BaNiCo<sub>3</sub>O<sub>8</sub> (space group R-3m) by r²SCAN+U -> bulk modulus divided by modulus of rigidity 1.72, speed of sound (longitudinal) 5.28 km/s, transverse sound velocity 3.02 km/s, mean acoustic wave velocity 3.36 km/s, T<sub>D</sub> 419 K, minimum lattice thermal conductivity 1.1 W/mK
ordered YMg<sub>0.5</sub>Zn<sub>1.5</sub>Ga<sub>2</sub> (space group P-4m2) by DFT (r2SCAN) (remark: metallic, and in good metals electrons carry most of the heat) -> bulk modulus divided by modulus of rigidity 1.62, speed of sound (longitudinal) 4.90 km/s, transverse sound velocity 2.85 km/s, mean acoustic wave velocity 3.16 km/s, T<sub>D</sub> 355 K, minimum lattice thermal conductivity 0.84 W/mK
DyFe2Si2 (space group I4/mmm) by DFT (r2SCAN) (remark: metallic, and in good metals electrons carry most of the heat) -> bulk modulus divided by modulus of rigidity 1.83, speed of sound (longitudinal) 5.70 km/s, transverse sound velocity 3.20 km/s, mean acoustic wave velocity 3.56 km/s, T<sub>D</sub> 425 K, minimum lattice thermal conductivity 1.1 W/mK
Ba<sub>2</sub>OTe (space group P4/nmm) by r²SCAN+rVV10 -> bulk modulus divided by modulus of rigidity 2.25, speed of sound (longitudinal) 3.44 km/s, transverse sound velocity 1.82 km/s, mean acoustic wave velocity 2.03 km/s, T<sub>D</sub> 191 K, minimum lattice thermal conductivity 0.39 W/mK [measured: Debye temperature 158 K (calorimetric, T^3 term of heat capacity)]
BaVP (space group P4/nmm) by r²SCAN+rVV10 (remark: metallic, and in good metals electrons carry most of the heat) -> bulk modulus divided by modulus of rigidity 2.47, speed of sound (longitudinal) 3.38 km/s, transverse sound velocity 1.73 km/s, mean acoustic wave velocity 1.94 km/s, T<sub>D</sub> 193 K, minimum lattice thermal conductivity 0.43 W/mK
LaMg<sub>5</sub>Sn<sub>2</sub> (space group Immm) by DFT (r2SCAN) (remark: metallic, and in good metals electrons carry most of the heat) -> bulk modulus divided by modulus of rigidity 2.08, speed of sound (longitudinal) 4.40 km/s, transverse sound velocity 2.38 km/s, mean acoustic wave velocity 2.66 km/s, T<sub>D</sub> 268 K, minimum lattice thermal conductivity 0.59 W/mK
Y<sub>4</sub>Ag<sub>3</sub>Sn (space group I4/mmm) by DFT (r2SCAN) (remark: metallic, and in good metals electrons carry most of the heat) -> bulk modulus divided by modulus of rigidity 2.42, speed of sound (longitudinal) 4.05 km/s, transverse sound velocity 2.09 km/s, mean acoustic wave velocity 2.34 km/s, T<sub>D</sub> 240 K, minimum lattice thermal conductivity 0.54 W/mK
Y<sub>2</sub>PtSe (space group Cmcm) by DFT (r2SCAN) (remark: metallic, and in good metals electrons carry most of the heat) -> bulk modulus divided by modulus of rigidity 2.58, speed of sound (longitudinal) 4.12 km/s, transverse sound velocity 2.08 km/s, mean acoustic wave velocity 2.34 km/s, T<sub>D</sub> 243 K, minimum lattice thermal conductivity 0.56 W/mK
LaIrCuGa<sub>5</sub> (space group Imm2) by DFT (r2SCAN) (remark: metallic, and in good metals electrons carry most of the heat) -> bulk modulus divided by modulus of rigidity 2.30, speed of sound (longitudinal) 4.25 km/s, transverse sound velocity 2.23 km/s, mean acoustic wave velocity 2.49 km/s, T<sub>D</sub> 284 K, minimum lattice thermal conductivity 0.71 W/mK
BaLa5P6 (space group C2/m) by r²SCAN+rVV10 (remark: metallic, and in good metals electrons carry most of the heat) -> bulk modulus divided by modulus of rigidity 2.06, speed of sound (longitudinal) 4.82 km/s, transverse sound velocity 2.62 km/s, mean acoustic wave velocity 2.92 km/s, T<sub>D</sub> 284 K, minimum lattice thermal conductivity 0.60 W/mK
Hf<sub>3</sub>Zn<sub>2</sub>Ga<sub>4</sub> (space group C2/m) by DFT (r2SCAN) (remark: metallic, and in good metals electrons carry most of the heat) -> bulk modulus divided by modulus of rigidity 1.58, speed of sound (longitudinal) 4.74 km/s, transverse sound velocity 2.77 km/s, mean acoustic wave velocity 3.08 km/s, T<sub>D</sub> 358 K, minimum lattice thermal conductivity 0.88 W/mK
Sc2Mn3 (space group Cmce) by DFT (r2SCAN) (remark: metallic, and in good metals electrons carry most of the heat) -> bulk modulus divided by modulus of rigidity 1.86, speed of sound (longitudinal) 4.62 km/s, transverse sound velocity 2.59 km/s, mean acoustic wave velocity 2.88 km/s, T<sub>D</sub> 325 K, minimum lattice thermal conductivity 0.78 W/mK
La8PtCu2 (space group C2/m) by DFT (r2SCAN) (remark: metallic, and in good metals electrons carry most of the heat) -> bulk modulus divided by modulus of rigidity 3.66, speed of sound (longitudinal) 2.81 km/s, transverse sound velocity 1.26 km/s, mean acoustic wave velocity 1.42 km/s, T<sub>D</sub> 136 K, minimum lattice thermal conductivity 0.31 W/mK
Sr<sub>3</sub>Ta<sub>2</sub>O<sub>8</sub> (space group C2/c) by DFT (r2SCAN) -> bulk modulus divided by modulus of rigidity 2.42, speed of sound (longitudinal) 4.84 km/s, transverse sound velocity 2.50 km/s, mean acoustic wave velocity 2.80 km/s, T<sub>D</sub> 336 K, minimum lattice thermal conductivity 0.89 W/mK
Ta<sub>4</sub>Nb<sub>3</sub>Mn (space group P4/mmm) by DFT (r2SCAN) (remark: metallic, and in good metals electrons carry most of the heat) -> bulk modulus divided by modulus of rigidity 3.45, speed of sound (longitudinal) 4.63 km/s, transverse sound velocity 2.12 km/s, mean acoustic wave velocity 2.39 km/s, T<sub>D</sub> 276 K, minimum lattice thermal conductivity 0.74 W/mK
ZrNiZn<sub>5</sub> (space group P4/mmm) by DFT (r2SCAN) (remark: metallic, and in good metals electrons carry most of the heat) -> bulk modulus divided by modulus of rigidity 1.98, speed of sound (longitudinal) 5.01 km/s, transverse sound velocity 2.75 km/s, mean acoustic wave velocity 3.07 km/s, T<sub>D</sub> 366 K, minimum lattice thermal conductivity 0.94 W/mK
Zn<sub>2</sub>CrV<sub>3</sub>O<sub>8</sub> (space group R-3) by r²SCAN+U -> bulk modulus divided by modulus of rigidity 2.67, speed of sound (longitudinal) 7.42 km/s, transverse sound velocity 3.71 km/s, mean acoustic wave velocity 4.16 km/s, T<sub>D</sub> 565 K, minimum lattice thermal conductivity 1.7 W/mK
monoclinic iron germanide by DFT (r2SCAN) (remark: metallic, and in good metals electrons carry most of the heat) -> bulk modulus divided by modulus of rigidity 1.63, speed of sound (longitudinal) 5.14 km/s, transverse sound velocity 2.99 km/s, mean acoustic wave velocity 3.31 km/s, T<sub>D</sub> 408 K, minimum lattice thermal conductivity 1.1 W/mK [measured: FeGe (P6/mmm): mean speed of sound 3.06 km/s (powder, 298 K, 57Fe nuclear inelastic scattering); FeGe (cubic B20, P213): Debye temperature 390 K (single crystal, calorimetric, low-temperature specific heat)]
CsIOF<sub>4</sub> (space group Pnma) by DFT (r2SCAN) -> bulk modulus divided by modulus of rigidity 2.11, speed of sound (longitudinal) 2.32 km/s, transverse sound velocity 1.25 km/s, mean acoustic wave velocity 1.40 km/s, T<sub>D</sub> 152 K, minimum lattice thermal conductivity 0.36 W/mK
ordered SrAu<sub>2</sub>Ge<sub>0.5</sub>Si<sub>1.5</sub> (space group P-4m2) by DFT (r2SCAN) (remark: metallic, and in good metals electrons carry most of the heat) -> bulk modulus divided by modulus of rigidity 2.94, speed of sound (longitudinal) 3.80 km/s, transverse sound velocity 1.84 km/s, mean acoustic wave velocity 2.07 km/s, T<sub>D</sub> 225 K, minimum lattice thermal conductivity 0.56 W/mK
Li<sub>2</sub>Th(AsO<sub>4</sub>)<sub>2</sub> (space group P2<sub>1</sub>/c) by DFT (r2SCAN) -> bulk modulus divided by modulus of rigidity 1.98, speed of sound (longitudinal) 4.68 km/s, transverse sound velocity 2.57 km/s, mean acoustic wave velocity 2.87 km/s, T<sub>D</sub> 363 K, minimum lattice thermal conductivity 0.99 W/mK
HfFeIr<sub>4</sub>Zn<sub>2</sub> (space group P4/mmm) by DFT (r2SCAN) (remark: metallic, and in good metals electrons carry most of the heat) -> bulk modulus divided by modulus of rigidity 2.30, speed of sound (longitudinal) 4.81 km/s, transverse sound velocity 2.52 km/s, mean acoustic wave velocity 2.82 km/s, T<sub>D</sub> 345 K, minimum lattice thermal conductivity 0.93 W/mK
MnHf(SO<sub>4</sub>)<sub>3</sub> (space group R3c) by r²SCAN+U -> bulk modulus divided by modulus of rigidity 2.89, speed of sound (longitudinal) 5.38 km/s, transverse sound velocity 2.62 km/s, mean acoustic wave velocity 2.94 km/s, T<sub>D</sub> 354 K, minimum lattice thermal conductivity 0.96 W/mK
UO<sub>2</sub>(C<sub>2</sub>O<sub>4</sub>)·3H<sub>2</sub>O (space group P2<sub>1</sub>/c) by r²SCAN+rVV10 -> bulk modulus divided by modulus of rigidity 2.13, speed of sound (longitudinal) 2.68 km/s, transverse sound velocity 1.44 km/s, mean acoustic wave velocity 1.61 km/s, T<sub>D</sub> 211 K, minimum lattice thermal conductivity 0.60 W/mK